DFT results

According to r2SCAN+rVV10, S2 Sn1 (R-3m) has an electron density of states mass of 1.9 m_e, an effective density of conduction states at 300 K of 6.4e+19 per cm³, a distance to the next conduction band of 0.25 eV, a hole mass of 1.2 m_e, a hole density of states mass of 5.3 m_e and an effective density of valence states at 300 K of 3.1e+20 per cm³.

At the r²SCAN level, Ni5AlSi (P4/mmm) shows a plasma frequency of 3.87 eV, a rms Fermi velocity of 3.18 ×10⁵ m/s, a resistivity times mean free path of 12.7 ×10⁻¹⁶ Ω m², a lowest plasma frequency of 3.73 eV, a highest plasma frequency of 4.14 eV and a resistivity times mean free path along best axis of 11.0 ×10⁻¹⁶ Ω m².

According to r2SCAN+rVV10, K2CaMgBi2 (P-4m2) has an energy above hull of 4 meV/atom, a cohesive energy of 2.57 eV/atom, a density of 4.28 g/cm³ and a formation energy with spin-orbit coupling of -0.727 eV/atom.

According to non-SCC DFTB+LJ (tight binding), C22H14N2 (P21/c) (at 4 GPa) has a calculated band gap of 2.45 eV.

According to r²SCAN, Au2 In1 Mg7 (I4/mmm) has an absorption of a small sphere in water (400 to 700 nm) of 12 μm²/μm³ and an absorption of a small sphere in water (700 to 1350 nm) of 4.5 μm²/μm³.

At the r²SCAN level, Cu1 Pd1 Rh1 Ti1 (Pmmm) shows an elastic constant (C11) of 281 GPa, an elastic constant (C12) of 185 GPa, an elastic constant (C13) of 157 GPa, an elastic constant (C22) of 295 GPa, an elastic constant (C23) of 141 GPa and an elastic constant (C33) of 294 GPa.

According to r²SCAN, B20 PtAl (P213) has a lowest optical phonon at the zone centre (negative if imaginary) of 98.22 cm⁻¹.

According to r²SCAN, LiSrAs (Pnma) (at 600 K) has a lattice thermal conductivity of 1.2 W/(m K), an isotopically pure lattice thermal conductivity of 1.2 W/(m K), a lattice thermal conductivity in 100 nm grains of 1.1 W/(m K), a lattice thermal diffusivity of 0.69 mm²/s, an isochoric heat capacity of 1.75 MJ/(m³ K) and a heat capacity weighted anharmonic linewidth percent of frequency of 5.5.

According to r²SCAN, H1 Li1 Pd1 (P4/mmm) has a shear modulus of 41.4 GPa, a Young's modulus of 108 GPa, a Poisson ratio of 0.30, a density of 6.27 g/cm³, a hydrostatic bulk modulus of 77.9 GPa and a universal anisotropy index of 2.2.

According to r²SCAN, Nb2 Ni3 Pt6 Sc1 (C2/m) has a density of 14.93 g/cm³, a mean distance to the nearest neighbour of 2.706 Å, a lattice constant a of 9.445 Å, a lattice constant b of 5.527 Å, a lattice constant c of 6.722 Å and a β of the conventional cell of 90.98 °.

According to r2SCAN+rVV10, Se9 V2 (C2/c) has a field gradient Vzz (V) of 3.28 ×10²¹ V/m², a field gradient's asymmetry (V) of 0.73, a quadrupole coupling size (V) of 4.13 MHz and a highest NQR line (V) of 0.834 MHz.

At the r2SCAN + SOC level, hole carriers in ZnSeO3·H2O (P21/c) shows a highest power factor over relaxation time (300 K) of 19 ×10¹⁰ W/(m K² s), a highest power factor over relaxation time (600 K) of 32 ×10¹⁰ W/(m K² s) and a highest power factor over relaxation time (900 K) of 37 ×10¹⁰ W/(m K² s).

At the r²SCAN level, Al11 As9 Ga3 P6 Zn1 (Cm) shows a lattice constant a of 13.11 Å, a lattice constant b of 11.84 Å and a lattice constant c of 9.673 Å.

According to GLLB-SC, Ge1 Li2 Te4 Tl2 (Fmm2) has a calculated excess of the least direct gap over the band gap in GLLB-SC of 0.04 eV.

According to r2SCAN+SOC, a (110)-oriented Al1 Cu2 Ta1 surface (P4mm) (6.0 Å film) has a density of states within about 0.2 eV of the Fermi level of 0.594 states/eV per atom.

According to r²SCAN, Cd1 Cl6 K1 Sb1 (P312) (-3% biaxial strain in the (0001) plane, other dimensions held) has a lowest optical phonon at the zone centre (negative if imaginary) of 22.72 cm⁻¹, a mean electronic relative permittivity of 3.197, a long-wavelength refractive index (mean over directions) of 1.788 and a birefringence (extraordinary less ordinary index) of -0.143.

At the GFN1-xTB (tight binding) level, TiS (P-6m2) shows a volume of 15.7 Å³/atom. Experiment gives TiS (R-3m) a volume of 14.86 Å³/atom (diffraction).

According to r2SCAN+U, a (100)-oriented Mo2 O4 Zn1 surface (Fd-3m) (Mo2O4-terminated, with Zn beneath, from the bulk band edges) has a surface ionization energy of 4.48 eV.

At the r²SCAN level, Al1 Au1 Ca1 Si2 (I-4m2) (remark: without LO-TO splitting) shows a top optical phonon of 464 cm-1.

According to r²SCAN, Au1 Ga1 Zn1 Zr1 (Pmmm) has an energy of formation of -0.47 eV/atom.

At the r2SCAN+U level, Mo1 O4 Zr1 (C2/m) (at 600 K) shows a median free path (heat carriers) of 15 nm, a median speed (heat carriers) of 3.9 km/s and a median lifetime (heat carriers) of 3.2 ps.

At the r²SCAN level, Ir1 Mg1 O6 Sr2 (I4/m) (remark: without LO-TO splitting) shows a top optical phonon of 790 cm-1.

At the r²SCAN level, B2Al4P3As3 (P3m1) shows an energy of formation of -0.25 eV/atom.

At the r2SCAN+rVV10 level, Ga1 Te5 Y6 (C2/m) shows an absorption of a small sphere in water (400 to 700 nm) of 17 μm²/μm³ and an absorption of a small sphere in water (700 to 1350 nm) of 14 μm²/μm³.

According to r2SCAN with HSE06 band edges, a H interstitial defect (H_i) in Ge-I has a zero phonon line (electron capture at charge 0) of 0.55 eV and a relaxation energy (electron capture at charge 0) of 1.00 eV.

According to GW (G₀W₀@HSE06), Ag2 Ge1 Hg1 S2 Se2 (Fmm2) has a calculated band gap of 1.09 eV.

At the r²SCAN level, Pb2ScSbO6 (Imm2) shows an energy of formation of -2.05 eV/atom.

At the r²SCAN level, CaY2Ag2O5 (R-3m) shows a density of 5.80 g/cm³, an energy above competing phases of 253 meV/atom and a cohesive energy of 5.40 eV/atom.

At the r²SCAN level, a (001)-oriented Cu1 Ga1 O3 S1 Sr2 surface (P4/nmm) (O-terminated, with Sr beneath) shows a tensile surface stress averaged over directions of 1.7 N/m.

At the r2SCAN + SOC level, electron carriers in P5 Pr1 (P21/m) (remark: The undoped crystal's own electrons and holes change the coefficient by 10 μV/K or more up to 10¹⁸ per cm³ at 300 K, up to 10¹⁹ at 600 K and up to 10²⁰ at 900 K, and the second set's often at heavier doping and lower temperature too. Those values hang on the gap, and on giving electrons and holes the same relaxation time. r2SCAN usually makes a gap too narrow. In the DFT code and without spin-orbit coupling, HSE06 gives these bands a gap of 0.53 eV) shows a Seebeck coefficient at 600 K (doping 1e+18 per cm³) of -59 μV/K, a Seebeck coefficient at 600 K (doping 1e+19 per cm³) of -139 μV/K and a Seebeck coefficient at 600 K (doping 1e+20 per cm³) of -130 μV/K.

At the r2SCAN+U level, Ca2 Mn1 Nb2 O8 (C2/c) (remark: without LO-TO splitting) shows a top optical phonon of 792 cm-1.

According to HSE06, kieserite-type ZnSeO4·H2O has an electronic permittivity of 2.81, a refractive index of 1.68, a birefringence of 0.091, a reflectance below the gap of 0.064 and an electronic polarisability of 8.65 Å³ per formula unit.